γ-MgAgSb was studied in PBEsol, where its average linear thermal expansion coefficient at 300 K equals 16.18 10⁻⁶/K, its Gruneisen gamma at 300 K equals 1.844, its C_P(T = 300 K) equals 74.31 J/(mol K) and its entropy at 298.15 K equals 118.14 J/(mol K). Experimentally, it has a linear thermal expansion coefficient of 21 10⁻⁶/K (300 to 693 K, high-temperature powder X-ray diffraction).
NaBiS₂ (space group R3̄m) was studied in a learned potential, harmonic, on a structure that the potential relaxed and DFT didn't, where its edge ratio ν_high/ν_low of the lowest-lying vibrational band gap predicted by an ML potential (1 for a gapless spectrum) equals 1, its zero-point energy from a machine-learned potential equals 27.6 meV per atom and its vibrational contribution to the entropy at T = 298 K (ML potential) equals 151.2 J/(mol K).
CsSrRu₄As₄ (space group P4/mmm) was studied in PBEsol, harmonic, where its PBEsol first phonon gap edge ratio (upper/lower, 1 if gapless) equals 1.09, its phonon zero-point energy (ZPE) with the PBEsol functional equals 31.7 meV per atom, its phonon entropy at 298 K calculated with the PBEsol functional equals 344 J/(mol K) and its harmonic lattice specific heat at 298 K computed with the PBEsol functional equals 233 J/(mol K).
Within a learned potential, quasi-harmonic to first order, at constant pressure, on a structure that the potential relaxed and DFT didn't, Zr5Pd3H (space group P63/mcm) is found to have a MLIP-predicted specific heat at constant pressure at 300 K of 213.3 J/(mol K).
Within PET-OMAD, quasi-harmonic to first order, at constant pressure (on a structure that the potential relaxed and DFT didn't), ScNi₄H₄ (space group I4/m) is found to have a MLIP-predicted specific heat at constant pressure at 300 K of 156.6 J/(mol K).
Within PBEsol, harmonic, at constant volume, K2HgSnTe4 (space group I-42m) is found to have a harmonic lattice specific heat at 298 K computed with the PBEsol functional of 196.0 J/(mol K).
AlB2-type VB₂ (space group P6/mmm) (at a pressure of 5 GPa) was studied in PET-OMAD-S (machine-learned potential), where its lowest Γ-point phonon frequency excluding acoustic modes (imaginary reported as negative) equals 473.2 cm^-1, its average linear thermal expansion coefficient at 300 K equals 4.299 10⁻⁶/K, its linear thermal expansion coefficient perpendicular to the c axis at 300 K equals 4.591 10⁻⁶/K, its linear thermal expansion coefficient parallel to the c axis at 300 K equals 3.713 10⁻⁶/K, its Gruneisen gamma at 300 K equals 1.105 and its C_P(T = 300 K) equals 44.70 J/(mol K). As measured, VB2 (AlB2 type, P6/mmm) at ambient pressure has a heat capacity of 46.98 J/(mol K). As measured, VB2 (P6/mmm) at ambient pressure has a linear thermal expansion coefficient of 7.6 10⁻⁶/K, a linear thermal expansion coefficient of 4.7 10⁻⁶/K (in the basal plane, 300 K, high-temperature X-ray powder diffraction) and a linear thermal expansion coefficient of 7.5 10⁻⁶/K (293 to 1273 K).
Within PET-OMAD-S (machine-learned potential), ordered In₀.₅Ga₀.₅N (space group I4̄2d) is found to have a lowest Γ-point phonon frequency excluding acoustic modes (imaginary reported as negative) of 133.6 cm^-1, an average linear thermal expansion coefficient at 300 K of 4.163 10⁻⁶/K, a Gruneisen gamma at 300 K of 0.808, a C_P(T = 300 K) of 37.84 J/(mol K) and an entropy at 298.15 K of 40.40 J/(mol K).